Calculated properties

We ran r2SCAN on zinc-blende MnS and found that its shear modulus is 18.1 GPa, its modulus of elasticity is 49.3 GPa, its Poisson's ratio (μ) is 0.36, its density ρ is 3.40 g cm⁻³, its bulk modulus under hydrostatic loading is 59.9 GPa and its universal anisotropy index A^U is 0.82. Experiment gives it a density of 3.3 g/cm³ (β, cubic, 298 K). Experiment gives MnS (Fm-3m) a bulk modulus of 72 GPa.

When In₂S₃ in C2/m is calculated with r2SCAN, the shear modulus is 22.4 GPa, the modulus of elasticity is 59.8 GPa, the Poisson's ratio (μ) is 0.34, the density ρ is 4.52 g cm⁻³, the bulk modulus under hydrostatic loading is 60.2 GPa and the universal anisotropy index A^U is 1.6. In experiments on In2S3 (I41/amd), the bulk modulus is 63 GPa (powder, high-pressure X-ray diffraction). In experiments on In2S3 (β, I41/amd), the density is 4.61 g/cm³.

We ran r²SCAN+rVV10 on SnSb₄Te in P2/m and found that its shear modulus is 23 GPa and its modulus of elasticity is 60.9 GPa.

When MnCr₂VO₆ in P1 is calculated with r²SCAN+U, the shear modulus is 92.7 GPa, the modulus of elasticity is 242 GPa, the Poisson's ratio (μ) is 0.30, the density ρ is 5.04 g cm⁻³, the bulk modulus under hydrostatic loading is 205 GPa and the universal anisotropy index A^U is 0.06.